Calculated properties

r²SCAN run on CaRh3B2 in P6/mmm finished: logarithmic mean energy of the phonons that couple in r2SCAN = 26.0 meV, product of λ and the phonons' mean square energy in r2SCAN = 208 meV², thermodynamic critical field at 0 K = 0 mT
r2SCAN+rVV10 run on U(BO3)2 in C2/m finished: formation energy = -2.73 eV per atom [observed: U(BO3)2 (C2/c): formation enthalpy = -2543 kJ/mol (298.15 K, reaction calorimetry)]
r²SCAN run on Mg2Ni5CuB in I4mm finished: density = 6.78 g/cm³, energy above competing phases = 6 meV/atom, cohesive energy = 4.31 eV/atom, states at Fermi level = 0.13 per eV per atom
GGA-PBE run on La3Al in Pnma finished: density = 5.79 g/cm³, energy above competing phases = 78 meV/atom, cohesive energy = 4.16 eV/atom, states at Fermi level = 1.24 per eV per atom [observed: La3Al (hexagonal, P63/mmc): density = 5.971 g/cm³ (X-ray density)]
HSE run on SrCu2SiS4 in I-42m finished: calculated band gap = 2.54 eV [observed: SrCu2SiS4 (trigonal): band gap = 3.4 eV]
r²SCAN run on Ra2P in Pnma finished: net magnetic moment = 0.00 μB per atom
LDA run on TiO2(B) in C2/m (remark: doubtful: it includes the strain energy of another functional's geometry) finished: energy relative to the anatase structure = 4.76 meV/atom
B3LYP run on stishovite (SiO2) in P42/mnm, uniaxial strain ∥ [100]: -1% finished: calculated smallest direct gap = 8.023 eV [observed: unstrained SiO2 (P42/mnm): optical gap = 8.75 eV (single crystal, 290 K, optical absorption threshold)]
r²SCAN run on EuSiO3 in Pm-3m finished: largest atomic moment = 6.75 μB, magnetisation = 1.63 T, size of the spin polarisation at Fermi level = 94 %, lead of parallel spins over the best other order = 8 meV per magnetic atom
r²SCAN run on WRe2B in Cmcm finished: volume = 12.6 Å³ per atom
r²SCAN run on KFe2P2 in I4/mmm finished: largest atomic moment = 2.60 μB, magnetisation = 0.00 T, lead of parallel spins over the best other order = -251 meV per magnetic atom
r2SCAN+rVV10 run on La3Ir2C2Br2 in Immm finished: spin polarisation of the current, negative for the minority spin = 0.0 %, root-mean-square Fermi velocity = 6.32 10⁵ m/s, lowest plasma frequency of any direction = 0.59 eV, resistivity times mean free path = 20.3 10⁻¹⁶ Ω m², resistivity times mean free path, along the best axis = 8.9 10⁻¹⁶ Ω m², resistivity times mean free path, along the worst axis = 442.6 10⁻¹⁶ Ω m²
SCAN run on AlBNAs in R3m, uniaxial strain ∥ [0001]: -2% finished: volume = 12.1 Å³ per atom
a learned potential, quasi-harmonic to first order, on a structure that the potential relaxed and DFT didn't run on LuMn2B6 in Immm finished: mean linear thermal expansion at 300 K by a learned potential = 6.3 10⁻⁶/K, mean linear thermal expansion from 300 to 1000 K by a learned potential = 8.3 10⁻⁶/K, mean Grüneisen parameter at 300 K by a learned potential = 1.33, thermal pressure coefficient at 300 K by a learned potential = 4.02 MPa/K, thermal expansion along a at 300 K by a learned potential = 4.1 10⁻⁶/K, thermal expansion along b at 300 K by a learned potential = 11.4 10⁻⁶/K
r²SCAN run on InGaBAs3 in Imm2 finished: formation energy = -0.08 eV per atom
LDA run on Ti2RuAl in Fm-3m (remark: doubtful: it includes the strain energy of another functional's geometry) finished: formation energy = -0.46 eV per atom
r²SCAN run on Pd2Si in Fm-3m finished: lowest optical phonon at the zone centre (negative if imaginary) = 180.3 cm⁻¹
PET-OMAD-S (machine-learned potential) run on rutile SnO2 (remark: without LO-TO splitting) finished: highest zone-center phonon frequency = 724 cm⁻¹ [observed: highest zone-centre phonon = 776 cm⁻¹ (rutile, B2g Raman)]
LDA run on ZrS in P4/nmm, +4.5% shear strain between [100] and [001] finished: density of states within about 0.2 eV of the Fermi level = 0.654 states/eV per atom
r²SCAN run on CaFeH3 in Pm-3m finished: largest atomic moment = 0.91 μB, magnetisation = 0.27 T, size of the spin polarisation at Fermi level = 75 %, lead of parallel spins over the best other order = 128.4 meV per magnetic atom
Stillinger-Weber (force field) run on wurtzite ZnS in P63mc, under 8 GPa pressure finished: volume = 18.6 Å³ per atom [observed: ZnS (P63mc) at ambient pressure: volume = 19.81 Å³/atom (diffraction)]
PBEsol run on CdTe: CdTe with 1 In and 1 P added, and 1 Cd and 2 Te removed, in charge state −2, structure bced7d finished: energy from the start = 0.12 eV
r²SCAN run on ScCmO3 in Pnma finished: density = 8.80 g/cm³, energy above competing phases = -25 meV/atom, cohesive energy = 6.98 eV/atom
GGA-PBE run on ReO3Br in Cm, compare: mixture finished: volume in PBE = 30.47 Å³ per atom, formation energy in PBE = -1.304 eV per atom
r²SCAN run on Cs2Ba2U2O9 in P1, treated as non-magnetic finished: volume = 18.6 Å³ per atom
GGA-PBE run on CeTcSi2 in P-1 finished: volume = 18.6 Å³ per atom
r2SCAN+rVV10 run on Pb2Fe4O8·H2O in P1 finished: density = 5.81 g/cm³, energy above competing phases = 85 meV/atom, cohesive energy = 4.73 eV/atom
r2SCAN+rVV10 run on AlHSe in P21/c finished: volume = 17.1 Å³ per atom
r²SCAN run on YBe2Si2 in I4/mmm finished: bulk modulus = 102 GPa
r2SCAN+rVV10 run on Li4AgI5 in R3m finished: density = 4.37 g/cm³, cohesive energy = 2.75 eV/atom
r²SCAN run on MnTeO3 in Pnma finished: density = 5.91 g/cm³, energy above competing phases = 90 meV/atom, cohesive energy = 4.24 eV/atom
r²SCAN run on ReAlGe in P4/nmm finished: volume = 14.3 Å³ per atom